Computed values

* MoTlCs2F6 [Fm-3m, #225]: r²SCAN+U (remark: the magnetic order is undecided) net magnetization 0.17 T, energy advantage of parallel spin alignment over the best alternative arrangement 0.0 meV per magnetic atom
* Al4Ni15Co [P4/mmm, #123]: r2SCAN net magnetization 0.43 T, spin polarization ratio at the Fermi level -61 %
* Nb2CrPt9 [P4/mmm]: r2SCAN net magnetization 0.27 T, spin polarization ratio at the Fermi level 36 %
* InPt2Ce [P63/mmc, #194]: r2SCAN net magnetization 0.12 T, spin polarization ratio at the Fermi level 54 %
* Fe3GeTe2 [P63/mmc]: r²SCAN+rVV10 net magnetization 0.69 T, spin polarization ratio at the Fermi level 36 % [lab value: saturation moment per atom 0.7391 μB (2 K, vibrating-sample magnetometry)]
* CdAg3Cl6 [P21/c, #14]: r2SCAN net magnetization 0.045 T, spin polarization ratio at the Fermi level -41 %
* AmCs2O2F4 [C2/m, #12]: r2SCAN net magnetization 0.19 T
* HfMnTe4 [P2/m, #10]: r²SCAN+rVV10 net magnetization 0.22 T, spin polarization ratio at the Fermi level 65 %
* CuNpCl6 [C2/m]: r²SCAN+rVV10 net magnetization 0.11 T
* MgNi4O9 [P2/c, #13]: r²SCAN+U net magnetization 0.53 T
* MnFe15 [Pm-3m]: r2SCAN net magnetization 2.19 T, spin polarization ratio at the Fermi level -19 %
* TiMnAgS4 [Imma, #74]: r2SCAN net magnetization 0.34 T, spin polarization ratio at the Fermi level 100 %